Computed values

## Rb4SnO4 (P-1)
r2SCAN results
electron effective mass: 0.43 m_0

## FeGa2S4 (P-3m1)
MN12-SX results
calculated Eg^dir: 2.912 eV

## C12H16AgClN4O6 (P-42_1c)
r²SCAN+rVV10 results
electron effective mass: 8.80 m_0

## Na2PbSnF6 (R3)
r2SCAN results
principal component of the electric field gradient at the lead site: -27.1 ×10²¹ V/m²
η of the EFG at Pb: 0.00
principal component of the electric field gradient at the tin site: -22.4 ×10²¹ V/m²
η of the EFG at Sn: 0.00

## Pd8Au2Sn (C2/m)
r2SCAN results
reflectance at 450 nm: 57 %
reflectance at 550 nm: 61 %
reflectance at 633 nm: 64 %
reflectance at 650 nm: 65 %

## Ca2Pd4AlSi3 (P-4m2)
r2SCAN results
principal component of the electric field gradient at the calcium site: 1.07 ×10²¹ V/m²
η of the EFG at Ca: 0.47
unsigned quadrupole coupling constant (QCC) of Ca: 1.05 MHz
frequency of the uppermost Ca NQR line: 0.220 MHz
principal component of the electric field gradient at the aluminum site: -1.20 ×10²¹ V/m²
η of the EFG at Al: 0.00

## Zn4S2SeTe (Pm), -2.4% biaxial strain in the (001) plane, other dimensions held
GW (G0W0@r²SCAN) results
calculated band gap Eg: 2.0 eV

## Ti4CrFe3 (P4/mmm)
r2SCAN results
principal component of the electric field gradient at the chromium site: 3.20 ×10²¹ V/m²
η of the EFG at Cr: 0.00
unsigned quadrupole coupling constant (QCC) of Cr: 11.6 MHz
frequency of the uppermost Cr NQR line: 5.80 MHz

## Al2O3/crystalline NbAlN2 interface, with 4.5 interfacial O atoms per nm²
r²SCAN with HSE06 band edges results
remark: a learned potential made the glass; doubtful
Schottky barrier height for holes: 3.81 eV

## V4GeC2 (Cmcm)
r2SCAN results
hyperbolic window width: 0.00 eV
average interband contribution to Im(ε) in the 800–2500 nm range: 44

## Cr2Mo2Te5 (P-1)
r²SCAN+rVV10 results
remark: the magnetic order is undecided
max. atomic moment: 3.69 μB
saturation magnetisation μ_0M_s: 0.38 T
abs(P(EF)): 41 %
magnetic energy difference ΔE = E_other − EFM (lowest-energy other order): 0.0 meV per magnetic atom

## CaAu2Sn3 (C2/m)
r2SCAN results
DOS at the Fermi level (SOC included): 0.38 per eV per atom

## SiB3 (Imma)
HSE06 results
calculated band gap Eg: 2.1 eV
experiment: band gap 2.0 eV (diffuse reflectance)

## In2Se2S (I4_1md), positive charge carriers (holes)
HSE06 with spin–orbit coupling results
peak thermoelectric power factor per relaxation time at 300 K for a thermopower magnitude of 100 μV/K or more: 14 ×10¹⁰ W/(m K² s)

## Sr2FeGaO5 (Cmc2_1), at T = 300 K
r²SCAN+U results
phonon frequency below which 50% of the heat is carried for a grain size of 100 nm: 71 cm-1
phonon frequency below which 90% of the heat is carried for a grain size of 100 nm: 228 cm-1

## CoRh5 (P4/mmm)
r2SCAN results
calculated band gap Eg: 0.0 eV